{"formula": "orthorhombic Ru1 Si3 Th2", "sg": "Fmmm, orthorhombic", "xc": "PET-MAD, by thermodynamic integration", "melting point by a universal potential [K]": 1812, "heat of fusion by a universal potential [kJ/mol]": 172.8, "change of volume on melting by a universal potential [%]": 5.1}
{"formula": "ErMg3", "sg": "Fm-3m", "xc": "PBEsol, harmonic, at constant volume", "harmonic heat capacity at 298 K by PBEsol [J/(mol K)]": 94.0}
{"formula": "cubic Be3 Te4 Zn1", "sg": "P-43m, cubic", "xc": "PET-OMAD-S (machine-learned potential)", "mean linear thermal expansion coefficient at 300 K [10⁻⁶/K]": 7.162, "mean Grüneisen parameter at 300 K": 0.792, "heat capacity at constant pressure at 300 K [J/(mol K)]": 173.20, "entropy at 298.15 K [J/(mol K)]": 237.84}
{"formula": "cubic Li2 Pd1 Sb1", "sg": "F-43m, cubic", "xc": "PBEsol", "lowest optical phonon at the zone centre (negative if imaginary) [cm⁻¹]": 134.4, "mean linear thermal expansion coefficient at 300 K [10⁻⁶/K]": 18.32, "mean Grüneisen parameter at 300 K": 1.741, "heat capacity at constant pressure at 300 K [J/(mol K)]": 93.00, "entropy at 298.15 K [J/(mol K)]": 122.72}
{"formula": "tetragonal ordered GaP0.5Sb0.5", "sg": "P-4m2, tetragonal", "xc": "PET-OMAD-S (machine-learned potential)", "entropy at 298.15 K [J/(mol K)]": 66.08}
{"formula": "Ti4N5", "sg": "I4/m", "xc": "a learned potential, harmonic, at constant volume, on a structure that the potential relaxed and DFT didn't", "harmonic heat capacity at 298 K by a learned potential [J/(mol K)]": 160.2}
{"formula": "tetragonal ordered InP0.5As0.5", "sg": "P-4m2, tetragonal", "xc": "PET-OMAD-S (machine-learned potential)", "lowest optical phonon at the zone centre (negative if imaginary) [cm⁻¹]": 58.00, "mean linear thermal expansion coefficient at 300 K [10⁻⁶/K]": 4.632, "mean Grüneisen parameter at 300 K": 0.570, "heat capacity at constant pressure at 300 K [J/(mol K)]": 46.58, "entropy at 298.15 K [J/(mol K)]": 71.54}
{"formula": "Li5Lu3Pd8", "sg": "Pm-3m", "xc": "a learned potential, quasi-harmonic to first order, at constant pressure, on a structure that the potential relaxed and DFT didn't", "heat capacity at constant pressure at 300 K by a learned potential [J/(mol K)]": 374}
{"formula": "LiTiAs", "sg": "Pnma", "xc": "PBEsol, harmonic, at constant volume", "harmonic heat capacity at 298 K by PBEsol [J/(mol K)]": 63.6}
{"formula": "rutile ZnF2", "sg": "P42/mnm", "experimental value": "linear thermal expansion coefficient = 9.8 10⁻⁶/K, Grüneisen parameter = 0.969 (rutile, 296 K, thermodynamic, from Hill average bulk modulus, ultrasonic pulse), heat capacity = 65.7 J/(mol K) (298 K), standard entropy = 74 J/(mol K) (tetragonal)", "xc": "PBEsol", "lowest optical phonon at the zone centre (negative if imaginary) [cm⁻¹]": 58.08, "mean linear thermal expansion coefficient at 300 K [10⁻⁶/K]": 6.925, "mean Grüneisen parameter at 300 K": 0.738, "heat capacity at constant pressure at 300 K [J/(mol K)]": 65.52, "entropy at 298.15 K [J/(mol K)]": 76.56}
{"formula": "zircon-type LuPO4", "sg": "I41/amd", "experimental value": "linear thermal expansion coefficient = 6.2 10⁻⁶/K (zircon, 293 to 1273 K, dilatometer), linear thermal expansion coefficient = 6 10⁻⁶/K (in the basal plane, 298 to 1273 K, high-temperature powder XRD), linear thermal expansion coefficient = 7.25 10⁻⁶/K (zircon, along c, 298 to 1273 K, high-temperature XRD), heat capacity = 99.72 J/(mol K) (298.15 K, fit to adiabatic and drop calorimetry)", "xc": "PBEsol", "lowest optical phonon at the zone centre (negative if imaginary) [cm⁻¹]": 112.5, "mean linear thermal expansion coefficient at 300 K [10⁻⁶/K]": 4.527, "thermal expansion coefficient across the c axis at 300 K [10⁻⁶/K]": 4.159, "thermal expansion coefficient along the c axis at 300 K [10⁻⁶/K]": 5.263, "mean Grüneisen parameter at 300 K": 0.858, "heat capacity at constant pressure at 300 K [J/(mol K)]": 100.98}
{"formula": "Tm2S3", "sg": "Pnma", "xc": "self-consistent phonons (a learned potential corrected by r2SCAN, on DFT's structure as the potential relaxed it when warm)", "temperature from which it is stable by SCPH in a potential corrected to r2SCAN [K]": 0.0, "static frequency of the softest mode that doubles the cell at 600 K by SCPH in a potential corrected to r2SCAN [cm⁻¹]": 36, "static frequency of the lowest optical mode at Γ at 600 K by SCPH in a potential corrected to r2SCAN [cm⁻¹]": 46, "lowest static frequency in the superlattice at 600 K by SCPH in a potential corrected to r2SCAN [cm⁻¹]": 36, "vibrational entropy at 600 K by SCPH in a potential corrected to r2SCAN [J/(mol K)]": 240.0, "vibrational free energy at 600 K by SCPH in a potential corrected to r2SCAN [meV per atom]": -139.7}
{"formula": "cubic Cu3 Sn1", "sg": "Pm-3m, cubic", "experimental value": "Cu3 Sn1 (orthorhombic, Cmcm): linear thermal expansion coefficient = 19 10⁻⁶/K (298 to 333 K); Cu3 Sn1 (phase not stated): heat capacity = 101 J/(mol K) (298 K)", "xc": "PET-OMAD-S (machine-learned potential)", "lowest optical phonon at the zone centre (negative if imaginary) [cm⁻¹]": 100.3, "mean linear thermal expansion coefficient at 300 K [10⁻⁶/K]": 24.11, "mean Grüneisen parameter at 300 K": 2.825, "heat capacity at constant pressure at 300 K [J/(mol K)]": 102.28, "entropy at 298.15 K [J/(mol K)]": 158.36}
{"formula": "ThSn2", "sg": "Cmcm", "case": "element: Sn", "xc": "PBEsol, harmonic, at constant volume", "harmonic heat capacity at 298 K by PBEsol [J/(mol K)]": 73.2}
{"formula": "bromellite (beryllia) (BeO)", "case": "P = 6 GPa", "experimental value": "BeO (bromellite, P63mc) at ambient pressure: standard entropy = 3.37 cal/(mol K) (298 K)", "xc": "PBEsol", "entropy at 298.15 K [J/(mol K)]": 13.622}
{"formula": "Mg5TlGa2", "sg": "I4/mcm", "xc": "PBEsol, quasi-harmonic to first order, at constant pressure, with the electrons' part, if any", "heat capacity at constant pressure at 300 K by PBEsol [J/(mol K)]": 199.2}
{"formula": "monoclinic ordered Cd0.25Zn0.75S", "sg": "Cm, monoclinic", "xc": "PBEsol", "lowest optical phonon at the zone centre (negative if imaginary) [cm⁻¹]": 50.00, "mean linear thermal expansion coefficient at 300 K [10⁻⁶/K]": 5.651, "mean Grüneisen parameter at 300 K": 0.670, "heat capacity at constant pressure at 300 K [J/(mol K)]": 45.58, "entropy at 298.15 K [J/(mol K)]": 63.00}
{"formula": "orthorhombic lithium manganese dioxide (LiMnO2)", "xc": "harmonic phonons (r2SCAN+U, with PBE+U's Born charges)", "mean phonon frequency by r2SCAN+U [cm⁻¹]": 363, "top of the phonon spectrum by r2SCAN+U [cm⁻¹]": 733, "zero-point energy by r2SCAN+U [meV per atom]": 67.6, "harmonic heat capacity at 298 K by r2SCAN+U [J/(mol K)]": 76.4}
{"formula": "orthorhombic Ni1 P3 Si2", "sg": "Imm2, orthorhombic", "xc": "r2SCAN, quasi-harmonic to first order, at constant pressure, with the electrons' part, if any", "heat capacity at constant pressure at 300 K by r2SCAN [J/(mol K)]": 123.6}
{"formula": "tetragonal In5 Pd1 Pr1", "sg": "P4/mmm, tetragonal", "xc": "PBEsol, quasi-harmonic to first order, at constant pressure, with the electrons' part, if any", "heat capacity at constant pressure at 300 K by PBEsol [J/(mol K)]": 177.1}
{"formula": "rhombohedral Na3VO4·3H2O", "sg": "R3, rhombohedral", "xc": "PBEsol, harmonic, at constant volume", "harmonic heat capacity at 298 K by PBEsol [J/(mol K)]": 250}
{"formula": "cubic Na1 O4 Ti2", "sg": "Fd-3m, cubic", "case": "double counting: following, kelvin: 600", "xc": "PBEsol+DMFT at 600 K", "magnetic ions' share of the states at the poorer edge of the gap by DMFT, taken as 0 if there is no gap or a wide band sets it [%]": 0.0, "electronic heat capacity coefficient by DMFT [mJ/(mol K²)]": 13.3}
{"formula": "tetragonal Ba3 Cu2 Li4 S6", "sg": "I4/mmm, tetragonal", "case": "element: Cu", "xc": "PBEsol, harmonic", "ratio of the lowest phonon gap's upper edge to its lower (1 if there is no gap) by PBEsol": 1.03, "zero-point energy by PBEsol [meV per atom]": 39.2, "vibrational entropy at 298 K by PBEsol [J/(mol K)]": 466, "harmonic heat capacity at 298 K by PBEsol [J/(mol K)]": 336, "mean frequency of Cu's vibrations by PBEsol [cm⁻¹]": 102, "root-mean-square displacement of Cu along one axis at 298 K by PBEsol [Å]": 0.128}
{"formula": "AlB2-type ZrB2", "sg": "P6/mmm", "case": "at 5 GPa", "experimental value": "ZrB2 (P6/mmm) at ambient pressure: standard entropy = 35.9 J/(mol K) (298 K)", "xc": "PBEsol", "entropy at 298.15 K [J/(mol K)]": 34.08}
{"formula": "orthorhombic B6 Gd2 Ni3", "sg": "Cmmm, orthorhombic", "xc": "a learned potential, quasi-harmonic to first order, at constant pressure, on a structure that the potential relaxed and DFT didn't", "heat capacity at constant pressure at 300 K by a learned potential [J/(mol K)]": 206}
{"formula": "bromargyrite (silver(I) bromide) (AgBr)", "case": "P = 6 GPa", "experimental value": "AgBr (Fm-3m) at ambient pressure: Grüneisen parameter = 2.05 (298 K); AgBr (NaCl type, Fm-3m) at ambient pressure: linear thermal expansion coefficient = 35 10⁻⁶/K; AgBr (cubic, Fm-3m) at ambient pressure: heat capacity = 52.38 J/(mol K), standard entropy = 107 J/(mol K) (298 K)", "xc": "PET-OMAD-S (machine-learned potential)", "mean linear thermal expansion coefficient at 300 K [10⁻⁶/K]": 14.23, "mean Grüneisen parameter at 300 K": 1.746, "heat capacity at constant pressure at 300 K [J/(mol K)]": 49.94, "entropy at 298.15 K [J/(mol K)]": 96.90}
{"formula": "BaAlSiH", "sg": "P3m1", "xc": "PBEsol", "entropy at 298.15 K [J/(mol K)]": 95.72}
{"formula": "antifluorite lithium sulphide (Li2S)", "case": "P = 20 GPa", "experimental value": "Li2S (cubic, Fm-3m) at ambient pressure: standard entropy = 60.7 J/(mol K) (298 K)", "xc": "PBE", "lowest optical phonon at the zone centre (negative if imaginary) [cm⁻¹]": 504.2, "mean linear thermal expansion coefficient at 300 K [10⁻⁶/K]": 6.967, "mean Grüneisen parameter at 300 K": 0.907, "heat capacity at constant pressure at 300 K [J/(mol K)]": 53.94, "entropy at 298.15 K [J/(mol K)]": 43.11}
{"formula": "TaHfC2", "sg": "R-3m", "experimental value": "TaHfC2 (alloy, Fm-3m): linear thermal expansion coefficient = 7.41 10⁻⁶/K (95.7% dense, 298 to 2273 K)", "xc": "PBEsol", "lowest optical phonon at the zone centre (negative if imaginary) [cm⁻¹]": 128.4, "mean linear thermal expansion coefficient at 300 K [10⁻⁶/K]": 5.133, "thermal expansion coefficient across the c axis at 300 K [10⁻⁶/K]": 5.050, "thermal expansion coefficient along the c axis at 300 K [10⁻⁶/K]": 5.299, "mean Grüneisen parameter at 300 K": 1.727, "heat capacity at constant pressure at 300 K [J/(mol K)]": 75.08}
{"formula": "zinc-blende BeSe", "sg": "F-43m", "xc": "PBEsol, harmonic", "ratio of the lowest phonon gap's upper edge to its lower (1 if there is no gap) by PBEsol": 2.12, "zero-point energy by PBEsol [meV per atom]": 61.1, "vibrational entropy at 298 K by PBEsol [J/(mol K)]": 43.4}
{"formula": "NpOSe", "sg": "P4/nmm", "xc": "PET-OMat, harmonic, at constant volume, on a structure that the potential relaxed and DFT didn't", "harmonic heat capacity at 298 K by a learned potential [J/(mol K)]": 68.4}
{"formula": "wurtzite zinc telluride (ZnTe)", "sg": "P6_3mc, hexagonal", "experimental value": "ZnTe (F-43m): linear thermal expansion coefficient = 8.2 10⁻⁶/K (300 K), heat capacity = 49.7 J/(mol K) (298 K, experimental value from handbooks); ZnTe (zincblende, F-43m): Grüneisen parameter = 0.07 (low-temperature limit, from thermal expansion)", "xc": "PET-OMAD-S (machine-learned potential)", "lowest optical phonon at the zone centre (negative if imaginary) [cm⁻¹]": 41.48, "mean linear thermal expansion coefficient at 300 K [10⁻⁶/K]": 10.16, "thermal expansion coefficient across the c axis at 300 K [10⁻⁶/K]": 9.593, "thermal expansion coefficient along the c axis at 300 K [10⁻⁶/K]": 11.29, "mean Grüneisen parameter at 300 K": 1.025, "heat capacity at constant pressure at 300 K [J/(mol K)]": 48.52}